Sodium
Atomic electron affinity: 0.55 eV

Magnesium
Atomic electron affinity: no stable anion

Aluminum
Atomic electron affinity: 0.43 eV

Silicon
Atomic electron affinity: 1.39 eV

Phosphorus
Atomic electron affinity: 0.75 eV

Sulfur
Atomic electron affinity: 2.08 eV

Chlorine
Atomic electron affinity: 3.61 eV

Argon
Atomic electron affinity: no stable anion

Potassium
Atomic electron affinity: 0.50 eV

Calcium
Atomic electron affinity: 0.025 eV